Calculated properties

Formula  Space group  Case  expt.  Theory  Remark  Result
monoclinic Zr8Ir5RhPd2  Cm  same cell size and shape as Zr8Ir5RhCo2  -  DFT-HSE06  -  density of states within about 0.4 eV of the Fermi energy 0.527 states/eV per atom
rhombohedral Mg2HgZn2Te5  R3m  shear strain of +6.75% between the [0001] and [11-20] directions  -  DFT-HSE06  -  lowest optical phonon frequency at Γ (imaginary shown as negative) 17.50 1/cm
orthorhombic CeRu2B2  Fddd  (010) face, B-terminated, with CeRu2 beneath  -  DFT-r2SCAN  -  isotropic part of the surface stress tensor (positive for tension) 2.2 N/m
tetragonal AuI  P4_2/ncm  -  formation enthalpy 0 eV/atom (powder, 298.15 K, evaluated thermochemical table)  B3LYP  it relaxed far from the starting structure  heat of formation -0.28 eV/atom
monoclinic Cu2CoSe4  C2/m  -  -  DFT-r2SCAN  -  real part of the relative permittivity at 633 nm -8.0; imaginary part of the dielectric function at 633 nm 20
Mg2Ir5InSi2  P4/mbm  -  -  DFT-r2SCAN  -  Ir–Si nearest-neighbor distance 2.35 Å; Mg–Si nearest-neighbor distance 2.69 Å; Ir–In nearest-neighbor distance 2.73 Å
monoclinic Y4RhTe2S  P2/m  -  -  r²SCAN+rVV10  -  reflectance (λ = 450 nm) 35 %; reflectance (λ = 550 nm) 33 %; reflectance (λ = 633 nm) 29 %; reflectance (λ = 650 nm) 28 %
trigonal LiMn2ZrSe6  P-3m1  -  -  r²SCAN+rVV10  -  PDOS(EF) of manganese 3d orbitals per eV per atom of Mn 0.28; PDOS(EF) of zirconium 4d orbitals per eV per atom of Zr 0.076; PDOS(EF) of selenium 4p orbitals per eV per atom of Se 0.23
Y2ZnS4 thiospinel  -  -  -  DFT-r2SCAN  -  energy separation ΔE to the next valence band 0.00 eV
orthorhombic GaAlBAs3  Imm2  -  -  DFT-PBEsol  -  average volume per atom 19.5 Å3/atom
tetragonal SrCo2V2O8  I4_1cd  -  -  r²SCAN+U and HSE06  -  maximum longitudinal piezoelectric stress coefficient 0.61 C/m²; maximum longitudinal piezoelectric strain coefficient 4.3 pC/N; maximum shear piezoelectric coefficient d 6.7 pC/N; magnitude of the hydrostatic piezoelectric coefficient dh 4.2 pC/N; maximum longitudinal g coefficient 36.7 mV m/N; highest thickness coupling coefficient k_t² 2.2 %
monoclinic BaY2Si2S8  Cc  -  -  r²SCAN shifted to the HSE06 gap  -  refractive index for 589 nm light polarised parallel to the b-axis 2.35; refractive index at 589 nm for light polarized almost perpendicular to the bc plane 2.36; RI at 589 nm (3° from the c axis) 2.41
cubic Zr6AuBi  Pm-3  (110) face, AuBi-terminated, with 2 Zr beneath and, on the other side, terminated by 2 Zr, with 2 Zr and 2 Zr beneath  -  DFT-r2SCAN  -  average surface energy of the two slab faces 1.69 J/m2; azimuthally averaged mean surface stress (tensile > 0) 1.5 N/m
orthorhombic Ti2VPd3Ge3  Amm2  -  -  DFT-HSE06  not the ground state; doubtful  calculated band gap 0.00 eV
CH3NH3SnCl3  Pm  -  -  r²SCAN+rVV10  -  average Bader volume of N 13.1 Å³; average Bader volume of H 5.1 Å³; average Bader volume of Sn 23.4 Å³; average Bader volume of C 10.3 Å³; average Bader volume of Cl 33.1 Å³
Ca2NiTe4O10Cl2  P-1  -  -  r²SCAN+U  -  mean atomic spin moment of nickel including its induced spin density 2 μB
tetragonal RuO2 (101)/trigonal La2O3 (0001)  -  -  -  r²SCAN+rVV10  -  shortest nearest-neighbour distance across the interface 1.99 Å; interface dipole potential step ΔV 1.22 eV
NiSi on Si (100), with Te segregation  -  -  -  r²SCAN with HSE06 band edges  this method failed its lab check  n-type barrier height 0.35 eV; p-type barrier height 0.77 eV
monoclinic C10H10N2O3  P2_1  -  -  r²SCAN+rVV10 shifted to the HSE06 gap  -  refractive index for 589 nm light polarised parallel to the b-axis 1.68; refractive index at 589 nm in a direction 4° from the a axis 1.70; refractive index approximately perpendicular to (001) at a wavelength of 589 nm 1.94
Ta4NbRe3  P4/mmm  (110) surface  -  DFT-PBEsol  -  work function 4.66 eV
rhombohedral NaGaIn2Cl6  R-3  -  -  EV93  doubtful  hole effective mass (harmonic mean over directions) 1.474 m₀
rhombohedral K4Ce3PuSe8  R-3m  -  -  r²SCAN+rVV10  -  Pu–Se nearest-neighbor distance 2.96 Å; Ce–Se nearest-neighbor distance 2.99 Å; K–Se nearest-neighbor distance 3.30 Å
trigonal Pd25Ge9  P-3  -  -  r²SCAN+D3(BJ)  -  heat of formation -0.47 eV/atom
tetragonal Ti4GaAl5  P4/m  -  -  DFT-r2SCAN  -  occupation n_3p per Al atom 2.3; centre of gravity of the occupied Al 3p states with respect to the Fermi energy -3.43 eV
orthorhombic VPt5  Cmmm  -  -  PET-OMat-S (machine-learned potential)  -  average volume per atom 15.2 Å3/atom
orthorhombic KSr4(BO3)3  Ama2  -  -  DFT-r2SCAN  -  B0 84 GPa
tetragonal Cu2CrGeSe4  I-42m  -  -  PBEsol+DMFT  -  maximum PM-phase persistent d-shell moment 4.408 μB; largest instantaneous d-shell magnetic moment 4.482 μB
trigonal Ga4Al4Se7S  P3m1  1.5 GPa  -  HSE06+D3  -  average volume per atom 23.4 Å3/atom
orthorhombic Cs3CuGe4  Pmmn  -  -  DFT-PBEsol  -  B0 18 GPa
rhombohedral Zn4Se3Te  R3m  -  -  DFT-PBEsol  -  hole effective mass (harmonic mean over directions) 0.224 m₀; arithmetic mean of the Voigt and Reuss shear moduli 27.30 GPa; E_Hill 71.15 GPa; single-crystal elastic constant C11 102.9 GPa; single-crystal elastic constant C12 41.30 GPa
monoclinic BaLu2Si3O10  P2_1/m  -  -  DFT-r2SCAN  -  E_hull 0.0 meV atom⁻¹; cohesive energy Ec 6.75 eV/atom; density 5.75 g/cm3
tetragonal Mg2MoRh5B2  P4/mbm  -  -  DFT-r2SCAN  -  EFG tensor eigenvalue Vzz for Mg -0.22 ×10²¹ V/m²; EFG asymmetry (Mg) 0.11; size of the Mg NMR quadrupolar coupling CQ 1.05 MHz; highest nuclear quadrupole resonance frequency of magnesium 0.315 MHz; EFG tensor eigenvalue Vzz for Mo -10.2 ×10²¹ V/m²; EFG asymmetry (Mo) 0.00